InPt2Zn [I4/mmm, #139] was studied in r2SCAN, where its energy above hull equals 85 meV/atom, its cohesive energy equals 4.35 eV/atom, its states at Fermi level equals 0.22 per eV per atom, its unenhanced Sommerfeld coefficient equals 2.08 mJ/(mol K²), its density equals 14.91 g/cm³ and its formation energy with spin-orbit coupling equals -0.508 eV/atom.
Within r2SCAN, Mn2Si [P-62m, #189] is found to have an energy above hull of 29 meV/atom, a cohesive energy of 4.03 eV/atom, a states at Fermi level of 0.35 per eV per atom, an unenhanced Sommerfeld coefficient of 2.49 mJ/(mol K²) and a density of 5.86 g/cm³. In experiments on Mn2Si (phase not stated), the density is 6.2 g/cm³ (288 K).
AlHfV [Amm2, #38] was studied in r2SCAN, where its energy above hull equals 35 meV/atom, its cohesive energy equals 5.19 eV/atom, its states at Fermi level equals 0.73 per eV per atom, its unenhanced Sommerfeld coefficient equals 5.16 mJ/(mol K²), its density equals 8.27 g/cm³ and its formation energy with spin-orbit coupling equals -0.322 eV/atom.
Within r2SCAN, GeHfTi [I4/mmm, #139] is found to have an energy above hull of 7 meV/atom, a cohesive energy of 5.72 eV/atom, a states at Fermi level of 0.52 per eV per atom, an unenhanced Sommerfeld coefficient of 3.66 mJ/(mol K²), a density of 9.33 g/cm³ and a formation energy with spin-orbit coupling of -0.745 eV/atom.
CrMo4W4 [Fmmm, #69] was studied in r2SCAN, where its energy above hull equals 80 meV/atom, its cohesive energy equals 6.36 eV/atom, its states at Fermi level equals 0.47 per eV per atom, its unenhanced Sommerfeld coefficient equals 9.99 mJ/(mol K²), its density equals 14.07 g/cm³ and its formation energy with spin-orbit coupling equals 0.081 eV/atom.
Within r2SCAN, LaEuCoH6 [F-43m] is found to have an energy above hull of 7 meV/atom, a cohesive energy of 3.36 eV/atom, a states at Fermi level of 0.016 per eV per atom, an unenhanced Sommerfeld coefficient of 0.36 mJ/(mol K²) and a density of 6.10 g/cm³.
Within r2SCAN, Al3Si4Y2 [Cmce, #64] is found to have an energy above hull of 74 meV/atom, a cohesive energy of 4.57 eV/atom, a states at Fermi level of 0.27 per eV per atom, an unenhanced Sommerfeld coefficient of 5.85 mJ/(mol K²) and a density of 3.76 g/cm³.
Within r2SCAN, In4Mg4Sr [P42/nmc, #137] is found to have an energy above hull of 90 meV/atom, a cohesive energy of 2.23 eV/atom, a states at Fermi level of 0.34 per eV per atom, an unenhanced Sommerfeld coefficient of 7.29 mJ/(mol K²) and a density of 4.46 g/cm³.
AuTi2 [I4/mmm, #139] was studied in r2SCAN, where its energy above hull equals 50 meV/atom, its cohesive energy equals 4.63 eV/atom, its states at Fermi level equals 0.36 per eV per atom, its unenhanced Sommerfeld coefficient equals 2.55 mJ/(mol K²), its density equals 9.54 g/cm³ and its formation energy with spin-orbit coupling equals -0.391 eV/atom.
Within r2SCAN, Al7Ba2Ge [P-4m2, #115] is found to have an energy above hull of 43 meV/atom, a cohesive energy of 3.60 eV/atom, a states at Fermi level of 0.23 per eV per atom, an unenhanced Sommerfeld coefficient of 5.4 mJ/(mol K²) and a density of 3.77 g/cm³.
CS3Se4Y8 [R-3m, #166] was studied in r2SCAN, where its energy above hull equals 0.0 meV/atom, its cohesive energy equals 5.72 eV/atom, its states at Fermi level equals 0.32 per eV per atom, its unenhanced Sommerfeld coefficient equals 12.2 mJ/(mol K²) and its density equals 5.35 g/cm³.
Within r2SCAN+rVV10, MnSn2Te4 [C2/m] is found to have an energy above hull of 48 meV/atom, a cohesive energy of 3.20 eV/atom, a states at Fermi level of 0.32 per eV per atom, an unenhanced Sommerfeld coefficient of 5.32 mJ/(mol K²), a density of 6.34 g/cm³ and a formation energy with spin-orbit coupling of -0.283 eV/atom.
Within r2SCAN, AsC2SnTa4 [P-6m2, #187] is found to have an energy above hull of 80 meV/atom, a cohesive energy of 7.17 eV/atom, a states at Fermi level of 0.38 per eV per atom, an unenhanced Sommerfeld coefficient of 7.12 mJ/(mol K²), a density of 13.06 g/cm³ and a formation energy with spin-orbit coupling of -0.523 eV/atom.
SrRh2 [P63/mmc] was studied in r2SCAN, where its energy above hull equals 12 meV/atom, its cohesive energy equals 4.49 eV/atom, its states at Fermi level equals 0.72 per eV per atom, its unenhanced Sommerfeld coefficient equals 5.07 mJ/(mol K²) and its density equals 8.57 g/cm³. Measurements on SrRh2 (Cu2Mg type (C15), Fd-3m) find a density of 8.605 g/cm³. Measurements on SrRh2 (Fd-3m) find a Sommerfeld coefficient of 27.3 mJ/(mol K²) (by heat capacity, on a polycrystal).
Mg2PdPt [Fm-3m, #225] was studied in r2SCAN, where its energy above hull equals 6 meV/atom, its cohesive energy equals 4.12 eV/atom, its states at Fermi level equals 0.33 per eV per atom, its unenhanced Sommerfeld coefficient equals 3.12 mJ/(mol K²), its density equals 9.35 g/cm³ and its formation energy with spin-orbit coupling equals -0.799 eV/atom.
Within r2SCAN+U, HgMnO4Pb [Imma, #74] is found to have an energy above hull of 169 meV/atom, a states at Fermi level of 0.10 per eV per atom, an unenhanced Sommerfeld coefficient of 1.61 mJ/(mol K²), a density of 8.73 g/cm³ and a formation energy with spin-orbit coupling of -1.144 eV/atom.
Y2Co2B2C [C2/m] was studied in r2SCAN, where its energy above hull equals 76 meV/atom, its cohesive energy equals 5.83 eV/atom, its states at Fermi level equals 0.40 per eV per atom, its unenhanced Sommerfeld coefficient equals 6.58 mJ/(mol K²) and its density equals 5.97 g/cm³.
Within r2SCAN, Ge3Pd2 [Pnma, #62] is found to have an energy above hull of 78 meV/atom, a cohesive energy of 4.22 eV/atom, a states at Fermi level of 0.19 per eV per atom, an unenhanced Sommerfeld coefficient of 2.25 mJ/(mol K²) and a density of 8.30 g/cm³.
Cu2Mg4Y [P42/mnm, #136] was studied in r2SCAN, where its energy above hull equals 41 meV/atom, its cohesive energy equals 2.78 eV/atom, its states at Fermi level equals 0.55 per eV per atom, its unenhanced Sommerfeld coefficient equals 9.10 mJ/(mol K²) and its density equals 3.67 g/cm³.
Ag4MgSr [F-43m, #216] was studied in r2SCAN, where its energy above hull equals 56 meV/atom, its cohesive energy equals 2.67 eV/atom, its states at Fermi level equals 0.57 per eV per atom, its unenhanced Sommerfeld coefficient equals 8.04 mJ/(mol K²) and its density equals 6.97 g/cm³.
Within r2SCAN, CuNiSc2 [Fm-3m, #225] is found to have an energy above hull of 5 meV/atom, a cohesive energy of 4.51 eV/atom, a states at Fermi level of 0.69 per eV per atom, an unenhanced Sommerfeld coefficient of 6.48 mJ/(mol K²) and a density of 5.42 g/cm³.
Within r2SCAN, Cu7Zn2 [P-62m, #189] is found to have an energy above hull of 42 meV/atom, a cohesive energy of 3.38 eV/atom, a states at Fermi level of 0.27 per eV per atom, an unenhanced Sommerfeld coefficient of 5.67 mJ/(mol K²) and a density of 8.90 g/cm³.
Within r2SCAN, Ag2InMg4 [R-3m, #166] is found to have an energy above hull of 66 meV/atom, a cohesive energy of 2.25 eV/atom, a states at Fermi level of 0.33 per eV per atom, an unenhanced Sommerfeld coefficient of 5.46 mJ/(mol K²) and a density of 4.86 g/cm³.
FeNbTe2 [Pmna, #53] was studied in r2SCAN+rVV10, where its energy above hull equals 63 meV/atom, its cohesive energy equals 4.52 eV/atom, its states at Fermi level equals 0.37 per eV per atom, its unenhanced Sommerfeld coefficient equals 3.52 mJ/(mol K²), its density equals 7.11 g/cm³ and its formation energy with spin-orbit coupling equals -0.340 eV/atom.